First-principles data

We ran PBEsol+DMFT at 600 K with a fixed double counting, paramagnetic on scandium iron silicide (Sc$_{3}$Fe$_{2}$Si$_{3}$) in No. 63 (double counting: fixed, kelvin: 600) and found that its DMFT-calculated electronic gap of the paramagnet is 0.0 eV, its DFT+DMFT mass enhancement factor is 1.3, its γ$_{DMFT}$ per f.u. is 11.8 mJ/(mol K²), its maximum persistent local magnetic moment along one axis in the paramagnetic state (DMFT) is 0.4 μB and its largest equal-time local moment along one axis in DMFT is 1.80 μB.
When Se1 Te1 V1 in No. 156 (double counting: fixed, kelvin: 600) is calculated with PBEsol+DMFT at 600 K with a fixed double counting, paramagnetic, the DMFT-calculated electronic gap of the paramagnet is 0.0 eV, the DFT+DMFT mass enhancement factor is 2.1, the γ$_{DMFT}$ per f.u. is 22.8 mJ/(mol K²), the maximum persistent local magnetic moment along one axis in the paramagnetic state (DMFT) is 1.1 μB and the largest equal-time local moment along one axis in DMFT is 2.11 μB.
When Lu6VSb2 in P-62m (double counting: fixed, kelvin: 600) is calculated with PBEsol+DMFT at 600 K with a fixed double counting, paramagnetic, the DMFT-calculated electronic gap of the paramagnet is 0.0 eV, the DFT+DMFT mass enhancement factor is 1.4, the γ$_{DMFT}$ per f.u. is 45.5 mJ/(mol K²), the maximum persistent local magnetic moment along one axis in the paramagnetic state (DMFT) is 1.1 μB and the largest equal-time local moment along one axis in DMFT is 2.23 μB.
We ran PBEsol+DMFT at 600 K with a fixed double counting, paramagnetic on strontium yttrium vanadium oxide (Sr$_{3}$YV$_{2}$O$_{8}$) in No. 99 (double counting: fixed, kelvin: 600) and found that its DMFT-calculated electronic gap of the paramagnet is 0.0 eV, its DFT+DMFT mass enhancement factor is 3.0, its γ$_{DMFT}$ per f.u. is 70.9 mJ/(mol K²), its maximum persistent local magnetic moment along one axis in the paramagnetic state (DMFT) is 1.3 μB and its largest equal-time local moment along one axis in DMFT is 1.86 μB.
We ran PBEsol+DMFT at 600 K with a fixed double counting, paramagnetic on Heusler Co$_{2}$VSi (double counting: fixed, kelvin: 600) and found that its DMFT-calculated electronic gap of the paramagnet is 0.0 eV, its DFT+DMFT mass enhancement factor is 1.9, its γ$_{DMFT}$ per f.u. is 39.6 mJ/(mol K²), its maximum persistent local magnetic moment along one axis in the paramagnetic state (DMFT) is 0.5 μB and its largest equal-time local moment along one axis in DMFT is 1.84 μB.
When lanthanum copper oxide (LaCu$_{2}$O$_{4}$) in No. 15 (double counting: following, kelvin: 600) is calculated with PBEsol+DMFT at 600 K, paramagnetic, the DMFT-calculated electronic gap of the paramagnet is 0.0 eV, the maximum persistent local magnetic moment along one axis in the paramagnetic state (DMFT) is 0.6 μB and the largest equal-time local moment along one axis in DMFT is 0.90 μB.
When SmRu2Si2 in I4/mmm is calculated with PBEsol+DMFT at 600 K with a fixed double counting, paramagnetic (remark: 4f levels left out; 4f moments left out), the DMFT-calculated electronic gap of the paramagnet is 0.0 eV, the DFT+DMFT mass enhancement factor is 1.1, the γ$_{DMFT}$ per f.u. is 5.7 mJ/(mol K²), the instantaneous on-site magnetic moment m$_{inst}$ (DMFT) is 1.43 μB and the long-lived local magnetic moment (DMFT) is 0.0 μB.
We ran PBEsol+DMFT at 600 K with a fixed double counting, paramagnetic on C1 Co2 Ge1 La1 in No. 63 and found that its DMFT-calculated electronic gap of the paramagnet is 0.0 eV, its DFT+DMFT mass enhancement factor is 1.3, its γ$_{DMFT}$ per f.u. is 8.3 mJ/(mol K²), its largest equal-time local moment along one axis in DMFT is 1.46 μB and its maximum persistent local magnetic moment along one axis in the paramagnetic state (DMFT) is 0.1 μB.
We ran PBEsol+DMFT at 600 K with a fixed double counting, paramagnetic on Fe3Pt in Pm-3n (double counting: fixed, kelvin: 600) and found that its DMFT-calculated electronic gap of the paramagnet is 0.0 eV, its maximum persistent local magnetic moment along one axis in the paramagnetic state (DMFT) is 2.4 μB and its largest equal-time local moment along one axis in DMFT is 2.69 μB.
When yttrium manganese boride (YMnB$_{4}$) in No. 65 (double counting: fixed, kelvin: 600) is calculated with PBEsol+DMFT at 600 K with a fixed double counting, paramagnetic, the DMFT-calculated electronic gap of the paramagnet is 0.0 eV, the DFT+DMFT mass enhancement factor is 2.1, the γ$_{DMFT}$ per f.u. is 17.9 mJ/(mol K²), the maximum persistent local magnetic moment along one axis in the paramagnetic state (DMFT) is 0.9 μB and the largest equal-time local moment along one axis in DMFT is 2.10 μB.
When calcium manganese oxide (CaMnO$_{3}$) in No. 167 (double counting: following, kelvin: 600) is calculated with PBEsol+DMFT at 600 K, paramagnetic, the DMFT-calculated electronic gap of the paramagnet is 1.6 eV, the maximum persistent local magnetic moment along one axis in the paramagnetic state (DMFT) is 2.9 μB and the largest equal-time local moment along one axis in DMFT is 3.12 μB. In experiments on CaMnO3 (Pnma), the band gap is 1.55 eV (onset of optical conductivity).
When full-Heusler Co$_{2}$TiGe (double counting: fixed, kelvin: 600) is calculated with PBEsol+DMFT at 600 K with a fixed double counting, paramagnetic, the DMFT-calculated electronic gap of the paramagnet is 0.0 eV, the DFT+DMFT mass enhancement factor is 1.9, the γ$_{DMFT}$ per f.u. is 25.3 mJ/(mol K²), the maximum persistent local magnetic moment along one axis in the paramagnetic state (DMFT) is 0.5 μB and the largest equal-time local moment along one axis in DMFT is 1.57 μB.
When rutile CrO2 in P42/mnm (double counting: following, kelvin: 600) is calculated with PBEsol+DMFT at 600 K, paramagnetic, the DMFT-calculated electronic gap of the paramagnet is 0.0 eV, the maximum persistent local magnetic moment along one axis in the paramagnetic state (DMFT) is 1.9 μB and the largest equal-time local moment along one axis in DMFT is 2.36 μB.
We ran PBEsol+DMFT at 600 K, paramagnetic on cadmium manganese oxide (CdMnO$_{2}$) in No. 123 (double counting: following, kelvin: 600) and found that its DMFT-calculated electronic gap of the paramagnet is 1.7 eV, its maximum persistent local magnetic moment along one axis in the paramagnetic state (DMFT) is 4.9 μB and its largest equal-time local moment along one axis in DMFT is 4.88 μB.
We ran PBEsol+DMFT at 600 K, paramagnetic on scandium titanium oxide (ScTi$_{3}$O$_{6}$) in No. 146 (double counting: following, kelvin: 600) and found that its DMFT-calculated electronic gap of the paramagnet is 0.0 eV, its DFT+DMFT mass enhancement factor is 1.8, its γ$_{DMFT}$ per f.u. is 21.1 mJ/(mol K²), its maximum persistent local magnetic moment along one axis in the paramagnetic state (DMFT) is 0.6 μB and its largest equal-time local moment along one axis in DMFT is 1.41 μB.
When Ag1 O8 P2 Sr2 in No. 12 (double counting: following, kelvin: 600) is calculated with PBEsol+DMFT at 600 K, paramagnetic, the DMFT-calculated electronic gap of the paramagnet is 1.9 eV, the maximum persistent local magnetic moment along one axis in the paramagnetic state (DMFT) is 0.7 μB and the largest equal-time local moment along one axis in DMFT is 0.87 μB.
When potassium lanthanum vanadium oxide (KLaVO$_{4}$) in No. 129 (double counting: following, kelvin: 1200) is calculated with PBEsol+DMFT at 1200 K, paramagnetic, the DMFT-calculated electronic gap of the paramagnet is 0.0 eV, the maximum persistent local magnetic moment along one axis in the paramagnetic state (DMFT) is 1.0 μB and the largest equal-time local moment along one axis in DMFT is 1.57 μB.
When Co1 O3 Te1 in No. 62 (double counting: following, kelvin: 1200) is calculated with PBEsol+DMFT at 1200 K, paramagnetic, the DMFT-calculated electronic gap of the paramagnet is 3.5 eV, the maximum persistent local magnetic moment along one axis in the paramagnetic state (DMFT) is 2.9 μB and the largest equal-time local moment along one axis in DMFT is 2.90 μB.
When lithium iron cobalt germanide (LiFeCoGe) in No. 216 (double counting: fixed, kelvin: 600) is calculated with PBEsol+DMFT at 600 K with a fixed double counting, paramagnetic, the DMFT-calculated electronic gap of the paramagnet is 0.0 eV, the maximum persistent local magnetic moment along one axis in the paramagnetic state (DMFT) is 2.4 μB and the largest equal-time local moment along one axis in DMFT is 2.61 μB.
When Na2RhO3 in C2/m (double counting: following, kelvin: 600) is calculated with PBEsol+DMFT at 600 K, paramagnetic, the DMFT-calculated electronic gap of the paramagnet is 0.0 eV, the DFT+DMFT mass enhancement factor is 1.8, the γ$_{DMFT}$ per f.u. is 30.1 mJ/(mol K²), the maximum persistent local magnetic moment along one axis in the paramagnetic state (DMFT) is 0.6 μB and the largest equal-time local moment along one axis in DMFT is 1.39 μB.
When spinel MgTi$_{2}$S$_{4}$ in No. 227 (double counting: fixed, kelvin: 600) is calculated with PBEsol+DMFT at 600 K with a fixed double counting, paramagnetic, the DMFT-calculated electronic gap of the paramagnet is 0.0 eV, the DFT+DMFT mass enhancement factor is 1.8, the γ$_{DMFT}$ per f.u. is 35.9 mJ/(mol K²), the maximum persistent local magnetic moment along one axis in the paramagnetic state (DMFT) is 0.6 μB and the largest equal-time local moment along one axis in DMFT is 1.54 μB.
When the La-Mg-Co compound LaMgCo$_{4}$ in No. 216 (double counting: fixed, kelvin: 600) is calculated with PBEsol+DMFT at 600 K with a fixed double counting, paramagnetic, the DMFT-calculated electronic gap of the paramagnet is 0.0 eV, the DFT+DMFT mass enhancement factor is 2.2, the γ$_{DMFT}$ per f.u. is 99.9 mJ/(mol K²), the maximum persistent local magnetic moment along one axis in the paramagnetic state (DMFT) is 0.7 μB and the largest equal-time local moment along one axis in DMFT is 1.56 μB.
We ran PBEsol+DMFT at 600 K with a fixed double counting, paramagnetic on potassium cobalt selenide (KCo$_{2}$Se$_{2}$) in No. 139 (double counting: fixed, kelvin: 600) and found that its DMFT-calculated electronic gap of the paramagnet is 0.0 eV, its DFT+DMFT mass enhancement factor is 4.9, its γ$_{DMFT}$ per f.u. is 93.4 mJ/(mol K²), its maximum persistent local magnetic moment along one axis in the paramagnetic state (DMFT) is 1.7 μB and its largest equal-time local moment along one axis in DMFT is 1.95 μB.
We ran PBEsol+DMFT at 600 K, paramagnetic on Ag2 Ba2 Ni1 O2 Se2 in No. 139 (double counting: following, kelvin: 600) and found that its DMFT-calculated electronic gap of the paramagnet is 1.7 eV, its maximum persistent local magnetic moment along one axis in the paramagnetic state (DMFT) is 1.9 μB and its largest equal-time local moment along one axis in DMFT is 1.91 μB.
When vanadium arsenide (VAs) in No. 194 (double counting: fixed, kelvin: 600) is calculated with PBEsol+DMFT at 600 K with a fixed double counting, paramagnetic, the DMFT-calculated electronic gap of the paramagnet is 0.0 eV, the DFT+DMFT mass enhancement factor is 2.2, the γ$_{DMFT}$ per f.u. is 12.3 mJ/(mol K²), the maximum persistent local magnetic moment along one axis in the paramagnetic state (DMFT) is 0.9 μB and the largest equal-time local moment along one axis in DMFT is 2.09 μB. Measurements on VAs (Pnma) find a band gap of 0 eV (metallic, no gap).
We ran PBEsol+DMFT at 600 K, paramagnetic on perovskite CaRhO$_{3}$ (double counting: following, kelvin: 600) and found that its DMFT-calculated electronic gap of the paramagnet is 0.0 eV, its DFT+DMFT mass enhancement factor is 1.6, its γ$_{DMFT}$ per f.u. is 28.3 mJ/(mol K²), its maximum persistent local magnetic moment along one axis in the paramagnetic state (DMFT) is 0.5 μB and its largest equal-time local moment along one axis in DMFT is 1.41 μB.
When actinium copper nickel oxide (Ac$_{2}$CuNiO$_{6}$) in No. 225 (double counting: fixed, kelvin: 600) is calculated with PBEsol+DMFT at 600 K with a fixed double counting, paramagnetic, the DMFT-calculated electronic gap of the paramagnet is 0.0 eV, the DFT+DMFT mass enhancement factor is 1.7, the γ$_{DMFT}$ per f.u. is 10.1 mJ/(mol K²), the maximum persistent local magnetic moment along one axis in the paramagnetic state (DMFT) is 0.3 μB and the largest equal-time local moment along one axis in DMFT is 1.22 μB.
We ran PBEsol+DMFT at 600 K with a fixed double counting, paramagnetic on 2H-BaCoO$_{3}$ in No. 194 (double counting: fixed, kelvin: 600) and found that its DMFT-calculated electronic gap of the paramagnet is 0.0 eV, its DFT+DMFT mass enhancement factor is 2.4, its γ$_{DMFT}$ per f.u. is 46.0 mJ/(mol K²), its maximum persistent local magnetic moment along one axis in the paramagnetic state (DMFT) is 0.8 μB and its largest equal-time local moment along one axis in DMFT is 1.56 μB.
We ran PBEsol+DMFT at 600 K with a fixed double counting, paramagnetic on sodium titanium antimonide (NaTiSb) in No. 129 (double counting: fixed, kelvin: 600) and found that its DMFT-calculated electronic gap of the paramagnet is 0.0 eV, its DFT+DMFT mass enhancement factor is 1.8, its γ$_{DMFT}$ per f.u. is 18.6 mJ/(mol K²), its maximum persistent local magnetic moment along one axis in the paramagnetic state (DMFT) is 0.8 μB and its largest equal-time local moment along one axis in DMFT is 1.80 μB.
When ZrCrAl in Cmcm (double counting: fixed, kelvin: 600) is calculated with PBEsol+DMFT at 600 K with a fixed double counting, paramagnetic, the DMFT-calculated electronic gap of the paramagnet is 0.0 eV, the DFT+DMFT mass enhancement factor is 2.0, the γ$_{DMFT}$ per f.u. is 16.4 mJ/(mol K²), the maximum persistent local magnetic moment along one axis in the paramagnetic state (DMFT) is 1.5 μB and the largest equal-time local moment along one axis in DMFT is 2.61 μB.
When rubidium vanadium antimonide (RbV$_{3}$Sb$_{5}$) in No. 191 (double counting: fixed, kelvin: 600) is calculated with PBEsol+DMFT at 600 K with a fixed double counting, paramagnetic, the DMFT-calculated electronic gap of the paramagnet is 0.0 eV, the DFT+DMFT mass enhancement factor is 1.3, the γ$_{DMFT}$ per f.u. is 21.3 mJ/(mol K²), the maximum persistent local magnetic moment along one axis in the paramagnetic state (DMFT) is 0.3 μB and the largest equal-time local moment along one axis in DMFT is 1.92 μB. In the lab, RbV3Sb5 (P6/mmm) shows a band gap of 0 eV (a metal, no gap).
We ran PBEsol+DMFT at 600 K, paramagnetic on Ac1 Ba1 Fe1 Mn1 O6 in No. 216 (double counting: following, kelvin: 600) and found that its DMFT-calculated electronic gap of the paramagnet is 1.6 eV, its maximum persistent local magnetic moment along one axis in the paramagnetic state (DMFT) is 4.6 μB and its largest equal-time local moment along one axis in DMFT is 4.62 μB.